Calculated properties

We ran a dielectric-dependent hybrid + spin-orbit coupling on AgTaO3/La0.5Y0.5Al0.25In0.75O3 on a (001) GdScO3 substrate (remark: this method failed a lab check: barrier for electrons) and found that its electron barrier from the first layer into the second is 1.493 eV.

We ran r2SCAN+rVV10 with HSE06 band edges on P6_3/mmc BN (0001) covered by Pm-3m CsPbF3 (110) and found that its valence offset (film less substrate) is 1.88 eV.

When MnRhPdPt (space group Pmmm) is calculated with r²SCAN, the states at the Fermi level per eV per atom of its element (Mn 3d) is 0.22, the states at the Fermi level per eV per atom of its element (Rh 4d) is 1.27, the states at the Fermi level per eV per atom of its element (Pd 4d) is 0.70 and the states at the Fermi level per eV per atom of its element (Pt 5d) is 0.76.

When the terbium palladium arsenide TbPdAs (space group Pnma) is calculated with HSE06 (remark: 4f levels left out), the calculated band gap is 0.00 eV.

When intermetallic Ti4NiZn (space group P4/mmm) is calculated with r²SCAN, the states at the Fermi level per eV per atom of its element (Ti 3d) is 0.68, the states at the Fermi level per eV per atom of its element (Ni 3d) is 0.46 and the states at the Fermi level per eV per atom of its element (Zn 3d) is 0.012.

We ran r2SCAN+rVV10 on Pnma SrNbO3 (100) grown on P-4m2 Si3Ge (112) [diamond structure (110)] and found that its shortest distance across is 2.54 Å and its interface dipole is -1.26 eV.

We ran r2SCAN + spin-orbit coupling on YZnInSe3 (space group Cmcm) and found that its undoped Seebeck coefficient (900 K) is -21 μV/K.

When LaFeSi (space group Pnma) is calculated with r²SCAN, the field gradient Vzz (Si) is -1.13 ×10²¹ V/m² and the field gradient's asymmetry (Si) is 0.68.

We ran r²SCAN on a random alloy of Sc5Ge1.5Ga1.5 (space group P6_3/mcm) and found that its volume is 20.6 Å³/atom.

When La6CP2 (space group P2_1/c) is calculated with r2SCAN+rVV10, the mean Bader charge (La) is 0.94 e, the mean Bader charge (C) is -1.93 e and the mean Bader charge (P) is -1.85 e.

When the (110) face of iron chromium selenide FeCr2Se4 (space group C2/m) (10.2 Å thin film) is calculated with LDA (remark: doubtful: it includes the strain energy of another functional's geometry), the surface energy is 0.99 J/m2.

When intermetallic Hf3Ni (space group P4/mmm) is calculated with rev-vdW-DF2, the density of states within about 0.2 eV of the Fermi level is 0.903 states/eV per atom and the mean Fermi velocity is 3.113 10⁵ m/s.

We ran r²SCAN on CeTeF (space group P6_3/mmc) and found that its formation energy is -2.87 eV/atom.

When the yttrium sulfide Y3S4 (space group I4/mmm) is calculated with r²SCAN, the unscreened plasma energy of free electrons is 3.67 eV, the least unscreened plasma energy over polarisations is 3.01 eV, the lowest plasmon is 1.62 eV, the width of clear window above plasmon is 1.10 eV, the sunlight absorbed by an opaque piece is 62 % and the daylight through a 10 nm film is 85 %.

When electrons in calcium zirconium vanadium oxide CaZrV2O8 (space group I-4m2) is calculated with r2SCAN + spin-orbit coupling, the highest power factor over relaxation time (300 K) is 4.1 ×10¹⁰ W/(m K² s), the highest power factor over relaxation time (600 K) is 11 ×10¹⁰ W/(m K² s) and the highest power factor over relaxation time (900 K) is 19 ×10¹⁰ W/(m K² s).

When a neutral C-site vacancy (VC) (next to 3 Si) in Sn2Si4C3Ge3 (space group P1) (24-atom cell, chemical potentials of the pure elements) is calculated with r²SCAN, the formation energy is -1.02 eV.

We ran r²SCAN on intermetallic CaTiPt (space group P4/nmm) and found that its elastic constant (C11) is 134 GPa, its elastic constant (C12) is 55.1 GPa, its elastic constant (C13) is 54.4 GPa, its elastic constant (C33) is 91.8 GPa, its elastic constant (C44) is 28.9 GPa and its elastic constant (C66) is 26.1 GPa.

We ran r2SCAN with HSE06 band edges on a Pb dopant on a Bi site (PbBi) in DyBi2O4I (space group P4/mmm) (remark: 4f levels left out) and found that its transition level above valence band (0/-1) is 0.40 eV and its transition level below conduction band (0/-1) is 1.77 eV.

When intermetallic MoPtGa (space group Cmmm) (uniaxial strain ∥ [100]: +1%) is calculated with HISS+SOC, the calculated band gap is 0.00 eV.

We ran r²SCAN on intermetallic La2Pt3AlSn4 (space group P-4m2) and found that its plasma frequency is 4.25 eV, its rms Fermi velocity is 6.75 ×10⁵ m/s, its resistivity times mean free path is 19.4 ×10⁻¹⁶ Ω m², its lowest plasma frequency is 2.91 eV, its highest plasma frequency is 4.78 eV and its resistivity times mean free path along best axis is 16.0 ×10⁻¹⁶ Ω m².

When intermetallic CoIrPt8 (space group P4/m) is calculated with HSE06 (remark: doubtful), the formation energy is -0.13 eV/atom.

We ran r²SCAN on intermetallic V2FePt (space group P4/mmm) and found that its unscreened plasma energy of free electrons is 5.21 eV, its least unscreened plasma energy over polarisations is 4.57 eV, its lowest plasmon is 12.31 eV, its plasmonic quality −ε1/ε2 at 633 nm is 0.01, its sunlight absorbed by an opaque piece is 36 % and its daylight through a 10 nm film is 19 %.

We ran GGA-PBEsol on VTi3C2N2 (space group P4/mmm) and found that its formation energy is -1.32 eV/atom.

In experiments on unstrained W (Im-3m), the volume is 15.85 Å³/atom (diffraction). We ran GFN1-xTB (tight binding) on W (space group Fd-3m) (+1.5% isotropic strain within the (001) plane) and found that its volume is 18.6 Å³/atom.

We ran r²SCAN on the barium indium germanide Ba3In4Ge2 (space group C2/m) and found that its elastic constant (C44) is 26.4 GPa, its elastic constant (C55) is 19.1 GPa, its elastic constant (C66) is 31.0 GPa, its elastic constant (C15) is -9.6 GPa, its elastic constant (C25) is -3.7 GPa and its elastic constant (C35) is -8.9 GPa.

We ran HSE06 on GaAl2As2Bi (space group I-4m2) and found that its calculated band gap is 0.99 eV.

We ran r²SCAN on intermetallic Mn4RhAu3 (space group I4/mmm) (remark: not the ground state; doubtful: it relaxed to a cell whose proportions differ from the given one's by over 8%) and found that its lowest optical phonon at the zone centre (negative if imaginary) is 30.72 cm⁻¹.

We ran r²SCAN on MgZn4S5 (space group P3m1) and found that its strongest Raman line is 76 cm-1, its strongest Raman line percent of area is 29, its strongest Raman line efficiency is 20 ×10⁻⁹ per cm per sr, its total Raman efficiency is 71 ×10⁻⁹ per cm per sr and its mean electronic permittivity is 5.03.

When K2Ca(SO4)2·H2O (P21/m) is measured, the size of the birefringence is 0.017 (syngenite). We ran r²SCAN on K2Ca(SO4)2·H2O (space group P21/m) and found that its electronic permittivity is 2.34, its ionic permittivity is 3.96, its refractive index is 1.53, its birefringence is 0.017, its reflectance below the gap is 0.044 and its electronic polarisability is 15.4 Å³ per formula unit.

We ran r²SCAN on ZnP (space group P-1) (at 300 K) and found that its lattice thermal conductivity (a) is 7.7 W/(m K), its lattice thermal conductivity (b) is 9.3 W/(m K) and its lattice thermal conductivity (c) is 3.5 W/(m K).

When NiSeO3·2H2O (space group P2_1/c) is calculated with r2SCAN+U, the distance to the next valence band of its spin is 0.00 eV.

When a N dopant on an O site (NO) in K2ZrGe2O7 (space group C2/c) (Wyckoff 4e, x = 0, y = 0.14, z = 0.25) is calculated with r2SCAN with HSE06 band edges (remark: further charges may be stable), the zero phonon line (electron capture at charge 0) is 3.58 eV, the relaxation energy (electron capture at charge 0) is 1.21 eV, the mean phonon energy (electron capture at charge 0) is 66 meV, the lower bound on the Huang Rhys factor (electron capture at charge 0) is 18.4, the classical barrier to nonradiative capture (electron capture at charge 0) is 1.16 eV and the emission peak if radiative (electron capture at charge 0) is 2.37 eV.